Calculated properties

We ran r2SCAN+rVV10 on C15H12BrN3O (space group P2_1, No. 4) and found that its elastic constant (C44) is 4.5 GPa, its elastic constant (C55) is 4.0 GPa, its elastic constant (C66) is 7.0 GPa, its elastic constant (C15) is -1.5 GPa, its elastic constant (C25) is 1.1 GPa and its elastic constant (C35) is -0.6 GPa.
When neutral antisite Zn on the In sublattice (Zn_In) in Hf4ZnInN2 (hafnium zinc indium nitride) (space group P-6m2, No. 187) (32-atom cell) is calculated with PBEsol, the density of states within about 0.4 eV of the Fermi level is 0.344 states/eV per atom.
When free carriers (electrons) in O2Sb2Se3Sr2 (space group C2/m, No. 12) is calculated with r2SCAN + SOC (remark: The undoped crystal's own electrons and holes change the coefficient by 10 μV/K or more up to 10¹⁸ per cm³ at 900 K, and the second set's often at heavier doping and lower temperature too. Those values hang on the gap, and on giving electrons and holes the same relaxation time. r2SCAN usually makes a gap too narrow. HSE06 gives these bands a gap of 1.12 eV), the Seebeck coefficient at 900 K (doping 1e+18 per cm³) is -518 μV/K, the Seebeck coefficient at 900 K (doping 1e+19 per cm³) is -462 μV/K, the Seebeck coefficient at 900 K (doping 1e+20 per cm³) is -272 μV/K and the Seebeck coefficient at 900 K (doping 1e+21 per cm³) is -112 μV/K.
We ran r2SCAN on LiSmGe2 (space group Pnma) and found that its elastic constant (C11) is 75.4 GPa, its elastic constant (C12) is 41.7 GPa, its elastic constant (C13) is 36.1 GPa, its elastic constant (C22) is 160 GPa, its elastic constant (C23) is 40.4 GPa and its elastic constant (C33) is 126 GPa.
When Fe on the Cu site (Fe_Cu) in BaYCuTe3 (barium yttrium copper telluride) (space group Cmcm, No. 63) is calculated with r2SCAN+rVV10 with HSE06 band edges, the transition level above valence band (+1/0) is 0.58 eV and the transition level below conduction band (+1/0) is 0.58 eV.
We ran SCAN+rVV10 on AgTaO3 (space group Pm-3m) and found that its volume is 12 Å³/atom. In experiments on AgTaO3 (R3c), the volume is 12.10 Å³/atom (diffraction).
When Ca3Ag2Ga intermetallic (space group P4/mmm, No. 123) is calculated with r2SCAN, the elastic constant (C11) is 59.1 GPa, the elastic constant (C12) is 30.2 GPa, the elastic constant (C13) is 32.9 GPa, the elastic constant (C33) is 59.7 GPa, the elastic constant (C44) is 28.1 GPa and the elastic constant (C66) is 27.1 GPa.
When chalcopyrite MgP2Si (at 1 GPa) is calculated with BEEF-vdW, the volume is 21 Å³/atom. Experimentally, MgP2Si (I-42d) at ambient pressure has a volume of 20.65 Å³/atom (diffraction).
When Sr2Sn3O8 (strontium tin oxide) (space group C2/m, No. 12) (at 300 K) is calculated with r2SCAN, the median free path (heat carriers) is 76 nm, the median speed (heat carriers) is 2.9 km/s and the median lifetime (heat carriers) is 22 ps.
We ran Boltzmann equation in r2SCAN+rVV10 on CdZnS2 (cadmium zinc sulfide) (space group P-4m2, No. 115) (temperature: 300) and found that its mean lattice thermal conductivity at 300 K by the Boltzmann equation in r2SCAN is 13.40 W/(m K), its lattice thermal conductivity in its worst direction at 300 K by the Boltzmann equation in r2SCAN is 12.30 W/(m K), its ratio of the best direction's lattice thermal conductivity to the worst's at 300 K by the Boltzmann equation in r2SCAN is 1.13, its mean width of the phonons, as a share of their frequency, in r2SCAN with dispersion forces at 300 K is 0.9 % and its share of the lattice thermal conductivity that is tunnelling between modes at 300 K by the Boltzmann equation in r2SCAN is 0.42 %.
When Ca2CrO7P (space group Cm, No. 8) is calculated with r2SCAN+U, the nearest neighbours (P–O) is 1.53 Å, the nearest neighbours (Cr–O) is 1.65 Å and the nearest neighbours (Ca–O) is 2.28 Å.
We ran optPBE-vdW on HfTe (hafnium telluride) (space group P4/nmm, No. 129) (+1.2% biaxial strain in the (001) plane) and found that its calculated band gap is 0.0 eV.
We ran r2SCAN on BBaF6In (space group P1, No. 1) and found that its energy of formation is -3.2 eV/atom.
When Ni4PdPt3 intermetallic (space group P4mm, No. 99) is calculated with r2SCAN, the nearest neighbours (Ni–Ni) is 2.41 Å, the nearest neighbours (Ni–Pd) is 2.60 Å and the nearest neighbours (Ni–Pt) is 2.60 Å.
We ran r2SCAN+rVV10 on Sc5Sn2Bi2 intermetallic (space group Cmce, No. 64) and found that its net moment is 0.1 μB/atom.
When Ga2NSb (space group Pmc2_1, No. 26) (at 6 GPa) is calculated with PBEsol, the lowest optical phonon at the zone centre (negative if imaginary) is 21.67 cm⁻¹.
We ran r2SCAN on Pt4GaGe (platinum gallium germanide) (space group P4/mmm, No. 123) and found that its density of states within about 0.2 eV of the Fermi level is 0.161 states/eV per atom, its Drude plasma energy (mean over directions) is 5.950 eV, its Drude plasma energy (in the basal plane) is 5.957 eV, its Drude plasma energy (along c) is 5.937 eV, its resistivity times mean free path, ρλ (mean over directions) is 17.92 10⁻¹⁶ Ω m² and its resistivity times mean free path, ρλ (in the basal plane) is 17.91 10⁻¹⁶ Ω m².
We ran HSE06 on AsBe2Ge2P3 (space group C2, No. 5) and found that its calculated smallest direct gap is 1.820 eV and its hole mass (harmonic mean over directions) is 0.246 m_e.
We ran PBEsol on ZnSn4Se5 (zinc tin selenide) (space group I4, No. 79) and found that its volume is 25 Å³/atom.
When half-Heusler YNiSb(100) deposited on trigonal zirconium diselenide (0001) is calculated with r2SCAN+rVV10 with HSE06 band edges, the valence offset (film less substrate) is 0.52 eV and the conduction offset (film less substrate) is 0.08 eV.
We ran PBEsol on MgHf3N4 (magnesium hafnium nitride) (space group Pm-3m, No. 221) (+3.6% shear strain between [001] and [110]) and found that its lowest optical phonon at the zone centre (negative if imaginary) is 137.0 cm⁻¹.
When a (010)-oriented surface of sinoite (N2OSi2) is calculated with r2SCAN+rVV10, the surface energy is 2.4 J/m2.
We ran r2SCAN+U on Ba2FeV2O9 (barium iron vanadium oxide) (space group P2_1/m, No. 11) and found that its effective density of valence states at 300 K is 1.7e+20 per cm³, its distance to the next valence band of its spin is 0.14 eV and its distance to the valence top of the other spin is 0.20 eV.
We ran r2SCAN and r2SCAN+rVV10 on AsBaCuS4 (space group I-4, No. 82) and found that its electronic permittivity is 6.37, its ionic permittivity is 4.32, its refractive index is 2.52, its birefringence is 0.184, its reflectance below the gap is 0.187 and its electronic polarisability is 28.2 Å³ per formula unit.